formula	symmetry	case	theory	remark	result	measured
C49 HfSi2	Cmcm	-	r2SCAN, harmonic	-	r2SCAN ratio of the top to the bottom of the first phonon gap (1 if gapless) 1.17; zero-point energy (r2SCAN) 45.8 meV per atom; r2SCAN vibrational entropy at 298 K 74.7 J/(mol K)	-
InGa2Sb3	I-4m2	-	PET-OMAD-S (machine-learned potential)	-	lowest q = 0 optical phonon frequency ν_opt (minus sign if imaginary) 41.37 1/cm; mean coefficient of linear thermal expansion at T = 300 K 6.268 ppm/°C; Grüneisen constant γ at 300 K 0.645; heat capacity at constant pressure (300 K) 144.42 J/(mol K); S_298.15 247.80 J/(mol K)	-
Al1 Ti1	I41/amd	-	PET-OMAD-S (machine-learned potential)	-	S_298.15 50.32 J/(mol K)	Al1 Ti1 (δ): standard entropy 52.3 J/(mol K) (298 K)
Be3 Co2 Ni1	Cmcm	element: Ni	r2SCAN, harmonic	-	r2SCAN ratio of the top to the bottom of the first phonon gap (1 if gapless) 1.74; zero-point energy (r2SCAN) 68.6 meV per atom; r2SCAN vibrational entropy at 298 K 100.8 J/(mol K); mean vibration frequency of nickel atoms with the r²SCAN meta-GGA 233 1/cm; Ni-sublattice mean force constant at the r2SCAN level 213 N/m; RMS displacement of Ni along one axis at 0 K (r2SCAN) 0.037 Å	-
Pt3 Rh1	Pm-3m	-	GGA-PBEsol	-	mean coefficient of linear thermal expansion at T = 300 K 8.042 ppm/°C; Grüneisen constant γ at 300 K 2.462; heat capacity at constant pressure (300 K) 102.40 J/(mol K); S_298.15 151.96 J/(mol K)	-
B3 Ni1 Ti1 W2	Cmcm	-	PBEsol, harmonic	-	top-to-bottom frequency ratio of the lowest-lying gap in the PBEsol phonon spectrum (1 when there is no gap) 1.11; harmonic ZPVE at the GGA-PBEsol level 69.6 meV per atom; PBEsol vibrational entropy S_vib at 298 K 124.6 J/(mol K)	-
hcp Mg	-	-	PET-OMAD-S (machine-learned potential)	-	lowest q = 0 optical phonon frequency ν_opt (minus sign if imaginary) 127.1 1/cm; mean coefficient of linear thermal expansion at T = 300 K 27.08 ppm/°C; CTE perpendicular to c at 300 K 27.73 ppm/°C; α_c at 300 K 25.79 ppm/°C; Grüneisen constant γ at 300 K 1.657; heat capacity at constant pressure (300 K) 24.44 J/(mol K)	linear thermal expansion coefficient 26 10⁻⁶/K (hcp, 273 to 373 K), linear thermal expansion coefficient 25.6 10⁻⁶/K (hcp, single crystal, in the basal plane, 293 to 373 K), linear thermal expansion coefficient 26 10⁻⁶/K (along c, 293 K), Grüneisen parameter 1.42, heat capacity 24.9 J/(mol K) (hcp, 293 K)
rocksalt LaAs	Fm-3m	-	PET-OMAD-S (machine-learned potential)	-	mean coefficient of linear thermal expansion at T = 300 K 12.50 ppm/°C; Grüneisen constant γ at 300 K 2.009; heat capacity at constant pressure (300 K) 49.94 J/(mol K); S_298.15 90.08 J/(mol K)	-
LaFePO	P4/nmm	-	PBEsol, quasi-harmonic to first order, at constant pressure	-	C_p at 300 K (PBEsol) 86.8 J/(mol K)	-
half-Heusler NbFeBi	-	-	PET-OMAD-S (machine-learned potential)	-	lowest q = 0 optical phonon frequency ν_opt (minus sign if imaginary) 182.1 1/cm; mean coefficient of linear thermal expansion at T = 300 K 8.848 ppm/°C; Grüneisen constant γ at 300 K 1.927; heat capacity at constant pressure (300 K) 70.98 J/(mol K); S_298.15 97.77 J/(mol K)	-
Zr6MoSb2	P-62m	-	a learned potential, harmonic, on a structure that the potential relaxed and DFT didn't	-	MLIP ratio of the top to the bottom of the first phonon gap (1 if gapless) 1; zero-point energy from a machine-learned potential 26.9 meV per atom; S_vib (298 K, MLIP) 324.0 J/(mol K)	-
NaBiTe2	R-3m	element: Na	r2SCAN, harmonic	-	r2SCAN ratio of the top to the bottom of the first phonon gap (1 if gapless) 1; zero-point energy (r2SCAN) 16.5 meV per atom; r2SCAN vibrational entropy at 298 K 194.4 J/(mol K); mean vibration frequency of sodium atoms with the r²SCAN meta-GGA 120 1/cm; Na-sublattice mean force constant at the r2SCAN level 20 N/m; RMS displacement of Na along one axis at 0 K (r2SCAN) 0.0808 Å	-
B20 CoSi	-	-	r2SCAN, quasi-harmonic to first order, at constant pressure, with the electrons' part, if any	-	C_P (r²SCAN, T = 300 K) 43.2 J/(mol K)	heat capacity 10.6 cal/(mol K) (293 K)
hcp Y	P63/mmc	at p = 4 GPa	GGA-PBEsol	-	lowest q = 0 optical phonon frequency ν_opt (minus sign if imaginary) 86.84 1/cm; Grüneisen constant γ at 300 K 0.455; heat capacity at constant pressure (300 K) 25.54 J/(mol K); S_298.15 43.26 J/(mol K)	Y (P63/mmc) at ambient pressure: Grüneisen parameter 1, heat capacity 26.5 J/(mol K) (293 K); Y (α, P63/mmc) at ambient pressure: standard entropy 44.4 J/(mol K) (298 K)
PbFCl-type BaFCl	-	-	PET-OMAD-S (machine-learned potential)	-	lowest q = 0 optical phonon frequency ν_opt (minus sign if imaginary) 77.34 1/cm; mean coefficient of linear thermal expansion at T = 300 K 23.18 ppm/°C; CTE perpendicular to c at 300 K 25.25 ppm/°C; α_c at 300 K 19.05 ppm/°C; Grüneisen constant γ at 300 K 1.792; heat capacity at constant pressure (300 K) 73.77 J/(mol K)	-
LiNi3Ge	R3m	-	PET-OMat, quasi-harmonic to first order, at constant pressure (on a structure that the potential relaxed and DFT didn't)	-	molar heat capacity C_p at 300 K using a machine-learning force field 114.5 J/(mol K)	-
TaCrH3	P4/nmm	element: H	a learned potential, harmonic, on a structure that the potential relaxed and DFT didn't	-	MLIP ratio of the top to the bottom of the first phonon gap (1 if gapless) 4.51; zero-point energy from a machine-learned potential 156.6 meV per atom; S_vib (298 K, MLIP) 72.5 J/(mol K); H-projected average phonon frequency ⟨ω⟩ (ML potential) 1299 1/cm; MLIP-predicted per-axis RMS thermal displacement of H atoms at 298 K 0.129 Å	-
fcc ScH2	-	-	GGA-PBEsol	-	lowest q = 0 optical phonon frequency ν_opt (minus sign if imaginary) 1022 1/cm; mean coefficient of linear thermal expansion at T = 300 K 6.086 ppm/°C; Grüneisen constant γ at 300 K 0.990; heat capacity at constant pressure (300 K) 30.39 J/(mol K); S_298.15 28.089 J/(mol K)	-
Ga1 Li2 Pd1	F-43m	-	PET-OMAD-S (machine-learned potential)	-	lowest q = 0 optical phonon frequency ν_opt (minus sign if imaginary) 158.0 1/cm; mean coefficient of linear thermal expansion at T = 300 K 19.20 ppm/°C; Grüneisen constant γ at 300 K 1.561; heat capacity at constant pressure (300 K) 90.20 J/(mol K); S_298.15 112.68 J/(mol K)	-
Nb	-	-	r2SCAN with the coupling to phonons	-	r2SCAN Sommerfeld coefficient 8.49 mJ/(mol K²)	Sommerfeld coefficient 7.79 mJ/(mol K²) (bcc)
Bi1 F6 K1	R-3	temperature: 300	PET-OMAD, anharmonic (SCPH), at 300 K (on a structure that the potential relaxed and DFT didn't)	-	mean atomic volume at 300 K by SCPH with a machine-learned force field (MLFF) 17.65 Å3/atom; vibrational entropy at 300 K from SCPH with a machine-learning potential 269.6 J/(mol K)	Bi1 F6 K1 (P-4c2): volume 17.33 Å³/atom (diffraction)
LiH	Fm-3m	-	PET-OMAD-S (machine-learned potential)	doubtful	mean coefficient of linear thermal expansion at T = 300 K 10.48 ppm/°C; Grüneisen constant γ at 300 K 0.421; heat capacity at constant pressure (300 K) 27.56 J/(mol K); S_298.15 18.658 J/(mol K)	linear thermal expansion coefficient 35.22 10⁻⁶/K (298 K), heat capacity 27.9 J/(mol K) (298.15 K), standard entropy 20.01 J/(mol K) (298 K)
As1 Na1 Zn1	P4/nmm	-	PET-OMAD-S (machine-learned potential)	-	lowest q = 0 optical phonon frequency ν_opt (minus sign if imaginary) 74.30 1/cm; mean coefficient of linear thermal expansion at T = 300 K 27.75 ppm/°C; CTE perpendicular to c at 300 K 31.90 ppm/°C; α_c at 300 K 19.47 ppm/°C; Grüneisen constant γ at 300 K 1.648; heat capacity at constant pressure (300 K) 74.88 J/(mol K)	-
La3 Sb5 V1	P63/mcm	-	a learned potential, quasi-harmonic to first order, at constant pressure, on a structure that the potential relaxed and DFT didn't	-	molar heat capacity C_p at 300 K using a machine-learning force field 225.0 J/(mol K)	-